DFT results

At the r2SCAN meta-GGA level, Ni2La3 (space group #167) shows a V/N of 27 Å³/atom.
According to rev-vdW-DF2, Ge2AlTaO6 (space group #148) (100% unlike-species pairs, R-3 ordering) has a V/N of 14 Å³/atom.
According to PET-OMat-S (machine-learned potential), Au2CuPt6La3 (space group #12) has a V/N of 19 Å³/atom.
According to r2SCAN meta-GGA, Zr3Hf2YN6 (space group #12) has a V/N of 12 Å³/atom.
At the r2SCAN meta-GGA level, a disordered solid solution of Hf2Si0.75Ni0.25 (space group #140) shows a V/N of 18 Å³/atom.
At the SCAN level, Zr4B2SnGe (space group #187) shows a V/N of 18 Å³/atom.
At the DFT (PBEsol) level, In3BN3P (space group #156) shows a V/N of 15 Å³/atom.
According to r2SCAN meta-GGA, Cu3PtPd (space group #12) has a V/N of 13 Å³/atom.
At the r2SCAN+rVV10 level, hafnium oxynitrate (HfO(NO3)2) (space group #4) shows a V/N of 12 Å³/atom.
At the r2SCAN+U level, a disordered solid solution of W0.75Rh0.25O2 (space group #136) shows a V/N of 11 Å³/atom.
According to r2SCAN meta-GGA, CaPd4In2Al (space group R-3m) has a V/N of 18 Å³/atom.
At the PET-MAD-S 1.6+D3(BJ) (machine-learned potential) level, MgCdSSe (space group P3m1) (+2% biaxial strain in the (0001) plane) shows a V/N of 26 Å³/atom.
According to r2SCAN meta-GGA, ε-FeSi-type nickel monosilicide ((001) biaxial strain, ε = -3%) has a V/N of 11 Å³/atom. In the lab, unstrained NiSi (Pnma) shows a volume of 12.15 Å³/atom (diffraction).
At the r2SCAN+rVV10 level, Bi2Mg2Ba (space group #164) shows a V/N of 34 Å³/atom. When Bi2Mg2Ba (P-3m1) is measured, the volume is 33.63 Å³/atom (diffraction).
At the r2SCAN+U level, Fe2K9O7 (space group #198) shows a V/N of 18 Å³/atom.
At the r2SCAN+D3(BJ) level, BiIn2SbTe6 (space group Pm) (-1.5% biaxial strain in the (001) plane) shows a V/N of 32 Å³/atom.
At the r2SCAN+rVV10 level, ZnSiAsP (space group #9) shows a V/N of 20 Å³/atom.
According to rVV10, C6H8N8O8 (space group #12) (pressure: 3 GPa) has a V/N of 9 Å³/atom. When C6H8N8O8 (C2/m) at ambient pressure is measured, the volume is 9.69 Å³/atom (294 K, diffraction).
According to r2SCAN meta-GGA, KAu (space group Cmcm) has a V/N of 32 Å³/atom.
At the MS-B86bl level, YScGa2 (space group Amm2) shows a V/N of 22 Å³/atom.
According to HSE06 hybrid DFT, W2MoSi2C5 (space group P3m1) has a V/N of 12 Å³/atom.
At the HSE06 hybrid DFT level, InBNP (space group #160) shows a V/N of 14 Å³/atom.
At the r2SCAN meta-GGA level, Fe2Ag2Sr3O5Se2 (space group #139) shows a V/N of 16 Å³/atom.
At the r2SCAN meta-GGA level, AlAg6Mg (space group #123) shows a V/N of 17 Å³/atom.
At the r2SCAN+rVV10 level, Cu2BiBr6 (space group #12) shows a V/N of 30 Å³/atom.
According to PET-OMat-S (machine-learned potential), Ni5Pt (space group #187) ((0001) biaxial strain, ε = -1.5%) has a V/N of 12 Å³/atom.
According to PET-MAD-S 1.6 (machine-learned potential), ScKFr2Br2Cl4 (space group #139) has a V/N of 35 Å³/atom.
At the TM level, ordered Mo2Si0.25Ge0.75 (space group #89) shows a V/N of 15 Å³/atom.
According to rVV10, InSbS3 (space group #12) ((100) biaxial strain, ε = -0.5%) has a V/N of 25 Å³/atom.
At the PET-OMat-S (machine-learned potential) level, NaCl-type calcium selenide shows a V/N of 27 Å³/atom.
At the DFT (PBEsol) level, IrPtZr2Si2 (space group #31) shows a V/N of 16 Å³/atom.
According to r2SCAN meta-GGA, Be2AgNaCl6 (space group #15) has a V/N of 22 Å³/atom.